DFT results

* C15 Rh2Sr: GGA-PBEsol isotropic Poisson ratio (VRH) 0.340, longitudinal wave speed c_L in a polycrystal 4.587 km s⁻¹, v_t (polycrystal) 2.259 km s⁻¹, Debye temperature derived from elastic moduli 285.6 K; vs lab value: Debye temperature 237 K (calorimetric, T³ term of the low-temperature heat capacity)
* cubic PtAl3 [Pm-3n]: GGA-PBEsol isotropic Poisson ratio (VRH) 0.341, longitudinal wave speed c_L in a polycrystal 5.160 km s⁻¹, v_t (polycrystal) 2.533 km s⁻¹, Debye temperature derived from elastic moduli 343.0 K